According to r²SCAN+rVV10, C₁₅H₁₅NO₄S (space group P1̄, no. 2) has an average volume per atom of 9.6 Å³/atom.

At the r²SCAN level, Al₂IrMn₂RhTi₂ (space group P4̄m2, no. 115) shows a Vzz(Al) of -0.26 ×10²¹ V/m², an Al quadrupolar coupling magnitude of 0.924 MHz and a highest pure quadrupole resonance frequency of aluminum of 0.276 MHz.

At the HSE level, cubic O₂Sn (space group Pa3̄, no. 205) (+1.12% shear, axes [110] and [001]) shows a mean nearest-neighbor separation of 2.075 angstrom, a shortest center-to-vertex distance in the O coordination polyhedron of 2.071 angstrom and a largest O–ligand distance in the first coordination shell of 2.089 angstrom.

According to r²SCAN, MnCo₃ intermetallic (space group I4/mmm, no. 139) has a L* of 81, a redness (a*) of 2, a b* value of 2 and a C* (CIELAB color) of 3.

According to r²SCAN+rVV10 with HSE06 band edges, Ba_{Cs} in ordered Cs₀.₄Rb₀.₆Br (space group C2/m, no. 12) (in the growth limit that most favours this defect) has an energy of defect formation with the Fermi level at the gap centre of -1.93 eV.

At the r²SCAN level, the titanium zinc carbide Ti₂ZnC (space group R3̄m, no. 166) shows a mean imaginary part of the interband dielectric function from 800 to 2500 nm of 31.

According to r²SCAN, AlCuSTe (space group I2₁2₁2₁, no. 24) has an orientationally averaged effective hole mass (harmonic average) of 0.393 m₀.

At the HSE level, the potassium copper scandium fluoride KCuScF₆ (space group C2, no. 5) shows a calculated bandgap of 4.90 eV.

At the r²SCAN+rVV10 level, Cs2HgSb4S8 (space group P-1) shows a formation energy of -0.62 eV atom⁻¹.

According to r²SCAN+rVV10, HgCd3Te4 (space group I-42m) has an electron band mass of 0.07 m₀.

According to r²SCAN, Y4ZnSeS2 (space group P2/m) has an energy width ΔE of the hyperbolic window of 0.00 eV and a mean imaginary part of the interband dielectric function from 800 to 2500 nm of 24.

According to HSE, P_{C} (site 3 of 3) in C₃Si₄Sn₃ (space group P1, no. 1) (site fraction 1/9) has an average DOS within approximately ±0.4 eV of the Fermi level of 0.142 states/eV per atom.

At the PET-OMat-S (machine-learned potential) level, TiCuAl₂ intermetallic (space group I4̄m2, no. 119) shows a minimum optical phonon frequency ω_min at the Γ point (imaginary modes negative) of 160.2 cm⁻¹.

At the HSE level, In2GaTe2Se (space group P-3m1) (remark: doubtful) shows an average DOS within approximately ±0.2 eV of the Fermi level of 0.423 states/eV per atom.

At the r²SCAN level, the scandium palladium nitride Sc₃PdN (space group Pm3̄m, no. 221) shows a wavelength of the reflectance dip of 740 nm and a reflectivity at the dip of 29 %.

According to GGA-PBEsol, In4P2AsSb (space group P3m1) has an incompressibility of 56 GPa.

According to BLYP, Bi12GeO20 (space group I23) has a calculated bandgap of 2.57 eV. Experiment gives it an optical gap of 3.0 eV (approximate absorption edge).

At the r²SCAN level, a (101)-oriented surface of palladium copper hydride PdCuH (space group P4/nmm, no. 129) (remark: on (101), nearest to Pd) shows a dissociative adsorption barrier of gas-phase H₂ (r2SCAN) of 0.211 eV, a dissociation barrier of adsorbed H₂ (r2SCAN) of 0.32 eV, a transition-state energy ETS for dissociative adsorption of H₂ (r²SCAN) of 0.17 eV and a final-state energy for H₂ dissociation onto adjacent sites (r2SCAN) of -0.22 eV.

According to MGGAC, the aluminum tungsten oxide Al₂WO₆ (space group P3̄1m, no. 162) has an orientationally averaged effective hole mass (harmonic average) of 0.828 m₀.

According to r²SCAN+rVV10 with HSE06 band edges, Teᵢ in OTeZr (space group P4/nmm, no. 129) (in the growth limit that most favours this defect) has a charge-state +1 formation energy (EF at the VB maximum) of 1.11 eV and a charge-state 0 formation energy (EF at the VB maximum) of 2.36 eV.

At the GGA-PBEsol level, the gallium sulfide GaS (space group Pnnm, no. 58) (+2% [100] uniaxial strain, lateral dimensions fixed) shows a minimum optical phonon frequency ω_min at the Γ point (imaginary modes negative) of 63.66 cm⁻¹, a mean clamped-ion dielectric constant of 7.287 and a directionally averaged long-wavelength refractive index of 2.700. In experiments on GaS (P63/mmc), the electronic permittivity is 7.2 (in the basal plane, at 295 K, by far-infrared transmission, on a single crystal). In experiments on unstrained GaS (P63/mmc), the refractive index is 2.715 (at 633 nm).

According to HSE, the tungsten titanium carbide W₂Ti₃C₅ (space group P6̄m2, no. 187) has a calculated bandgap of 0.00 eV.

According to r²SCAN+U, the copper beryllium oxide Cu₂Be₃O₅ (space group I4̄m2, no. 119) has a modulus of rigidity of 61 GPa and a Young's modulus E of 166 GPa.

According to r²SCAN and r²SCAN+rVV10, the barium indium phosphide Ba₃In₂P₄ (space group C2/c, no. 15) has a maximum polar LO phonon wavenumber of 331 cm⁻¹.

At the rev-vdW-DF2 level, HfPdIn2 (space group P4/mmm) shows an average DOS within approximately ±0.2 eV of the Fermi level of 0.376 states/eV per atom, a ⟨vF⟩ of 6.232 10⁵ m/s, an isotropic shear modulus μ (Hill approximation) of 42.96 GPa, an aggregate Young's modulus Y (VRH) of 114.1 GPa, an elastic stiffness c11 of 156.1 GPa and an elastic stiffness c12 of 78.73 GPa.

According to r²SCAN+U, the bismuth copper oxide Bi₂Cu₃O₈ (space group P2₁/c, no. 14) has an average volume per atom of 12.5 Å³/atom.

At the a learned potential level, (SiO₂)₀.₆₁₉(MgO)₀.₂₇₆(Al₂O₃)₀.₀₅₅(La₂O₃)₀.₀₅ glass shows a ρ of 2.919 g/cm^3, a number density (ρN) of 73.514 atoms/nm³ and a mean cation coordination number of 4.479.

At the r²SCAN+rVV10 level, the rubidium copper gold chloride RbCuAuCl₆ (space group P1, no. 1) shows a hole effective mass at 16° from [101̄] of 10 m₀, a hole effective mass at 11° from [101] of 20 m₀ and a hole mass mh at 9° off the b-axis of 24 m₀.

At the r²SCAN+rVV10 level, K2CuIn3Se6 (space group C2/c) shows a mean Bader basin volume V_Bader of K of 22.4 Å^3, a mean Bader basin volume V_Bader of Cu of 15.5 Å^3, a mean Bader basin volume V_Bader of In of 20.7 Å^3 and a mean Bader basin volume V_Bader of Se of 37.2 Å^3.

According to PBEsol+DMFT, C₈H₅NiS₅ (space group P2₁, no. 4) (at 1.5 GPa) has a largest persistent d-electron local moment in the paramagnet of 0.123 Bohr magnetons, a maximum short-time (τ = 0) d-shell moment of 0.949 Bohr magnetons and a quasiparticle mass enhancement factor m*/mb of 1.071.

At the r²SCAN level, europium-151 Mössbauer spectra of europium ruthenium boride EuRu₄B₄ (space group I4₁/acd, no. 142) shows a δ(Eu) relative to EuF₃ of -3.2 mm/s.

According to HSE, ordered In₀.₅Ga₀.₅N (space group Pmc2₁, no. 26) has a calculated bandgap of 1.59 eV. When In0.5Ga0.5N (alloy, wurtzite, P63mc) is measured, the band gap is 1.75 eV (film, 295 K, optical absorption).